DFT results

Q: What does r2SCAN with spin–orbit coupling give for electrons in PbTi3O7 [P21/m]?
A: The Seebeck coefficient at 900 K and a carrier concentration of 1e+18 cm⁻³ is -796 μV K⁻¹, the Seebeck coefficient at 900 K and a carrier concentration of 1e+19 cm⁻³ is -598 μV K⁻¹, the Seebeck coefficient at 900 K and a carrier concentration of 1e+20 cm⁻³ is -400 μV K⁻¹ and the Seebeck coefficient at 900 K and a carrier concentration of 1e+21 cm⁻³ is -203 μV K⁻¹.

Task: estimate the HSE06 result for neutral V_Sr in SrInP [P3m1, #156] (27-atom cell).
Answer: calculated maximum bandgap in the neighbourhood of the Fermi energy 0.622 eV and calculated E_LUMO − E_HOMO 0.000 eV

Task: estimate the HSE06 result for the (110) surface of SrY4In5 [P4/mmm] (10.6 Å film).
Answer: work function φ 3.49 eV

Q: What does r2SCAN give for MgNiGa6 [R-3m, #166]?
A: The real part of the dielectric function at 633 nm is -9.4 and the imaginary part of the relative permittivity at 633 nm is 28.

Q: What does r2SCAN+rVV10 give for Bi2TeS2 [R3m, #160]?
A: The Pugh ratio (K/G) is 1.67, the longitudinal wave speed c_L is 2.97 km s⁻¹, the S-wave velocity V_S is 1.71 km s⁻¹, the average acoustic velocity is 1.90 km s⁻¹, the θ_D is 185 K and the κ_ph,min is 0.38 W/mK.

Task: estimate the r2SCAN result for MnCo3Ga4 [I4/mmm].
Answer: largest atomic magnetic moment 2.90 μB, magnetic polarization J 0.00 T, magnitude of the spin polarization at the Fermi level 0.00 % and FM stabilisation energy against the most favourable competing order -35 meV per magnetic atom

Q: What does HSE06 give for La4Ru4Si3Ge [I4mm]?
A: The minimum optical phonon frequency ω_min at the Γ point (imaginary modes negative) is 89.59 1/cm.

Task: estimate the r2SCAN result for Nb2RhAu [P4/mmm, #123].
Answer: CIELAB lightness 83, a* value -1, b* value 8 and CIELAB chroma C* 8

Task: estimate the r2SCAN+rVV10 result for BaSnS3 [C2/c, #15].
Answer: hull distance 60 meV atom⁻¹, cohesion energy 4.30 eV atom⁻¹, ρ 4.57 g/cm3 and SOC-corrected formation energy -1.309 eV atom⁻¹
As measured, BaSnS3 (monoclinic) has a density of 4.14 g/cm³ (experimental).

Q: What does r2SCAN+rVV10 give for RbYPuBr6 [P-31c]?
A: The magnetization M is 0.67 μB/atom.

Q: What does r2SCAN+rVV10 give for Tl4PoCl2 [I-42d, #122]?
A: The average QTAIM atomic volume of Tl is 30.8 Å³, the average QTAIM atomic volume of Po is 42.9 Å³ and the average QTAIM atomic volume of Cl is 29.2 Å³.

Q: What does HSE06 give for La3(BO3)S3 [P-1, #2]?
A: The calculated lowest direct bandgap is 2.52 eV and the calculated band-gap energy (incl. SOC) is 2.49 eV.

Q: What does HSE06 give for Sr3AlTi2O9 [P-3m1]?
A: The calculated band gap in one spin channel is 4.37 eV.

Q: What does r2SCAN give for La3GdO4Br4 [P4mm, #99]?
A: The hull distance is 13 meV atom⁻¹, the cohesion energy is 5.96 eV atom⁻¹ and the ρ is 6.03 g/cm3.

Q: What does r2SCAN+U+rVV10 shifted to the HSE06 gap give for Ni(NH3)2Cl2 [C2/m, #12]?
A: The static index of refraction (electronic only) is 1.73, the high-frequency relative permittivity is 2.99, the refractive index n (λ = 589 nm) is 1.75, the birefringence Δn at long wavelengths is 0.083, the birefringence value (Δn) at λ = 589 nm is 0.091 and the V-number is 41.

Q: What does r2SCAN+rVV10 give for a WSe2 (0001)/AlGaN2 (100) [wurtzite (11-20)] stack?
A: The ideal work of separation (W_sep) is 0.380 J/m^2, the minimum distance across the interface d_min is 3.15 Å and the interface dipole barrier is -0.297 eV.

Task: estimate the r2SCAN+rVV10 result for BaCeSe4 [C2/m, #12].
Answer: E_f -1.78 eV atom⁻¹

Q: What does r2SCAN+rVV10 give for a Pd (100)/Li3TaO4 (001) stack?
A: The minimum distance across the interface d_min is 2.21 Å and the interface dipole barrier is 1.01 eV.

Q: What does MS2 give for C15 ZrFe2?
A: The E_f is -0.22 eV atom⁻¹.
Experimentally, it has a formation enthalpy of -75 kJ/mol (at 298 K, from a review of thermodynamic studies).

Q: What does r2SCAN give for a (101)-oriented FeGa surface [P4/mmm, #123]?
A: The work function φ is 4.62 eV.

Task: estimate the r2SCAN result for Ca2YPtO6 [P2_1/c, #14].
Answer: stiffness coefficient c44 66.3 GPa, stiffness coefficient c55 47.8 GPa, stiffness coefficient c66 70.2 GPa, stiffness coefficient c15 -2.9 GPa, stiffness coefficient c25 7.4 GPa and stiffness coefficient c35 -3.8 GPa

Task: estimate the TASK result for La2Te2S [R-3m] (+1.5% biaxial strain in the (0001) plane).
Answer: electron effective mass 0.78 m₀

Q: What does r2SCAN give for Nb2AlC [R3m, #160]?
A: The atomic volume is 14.5 Å³/atom.

Q: What does r2SCAN give for Ti2CrIr [P4/mmm, #123]?
A: The magnetic polarization J is 0.17 T and the spin polarization at the Fermi level is -66 %.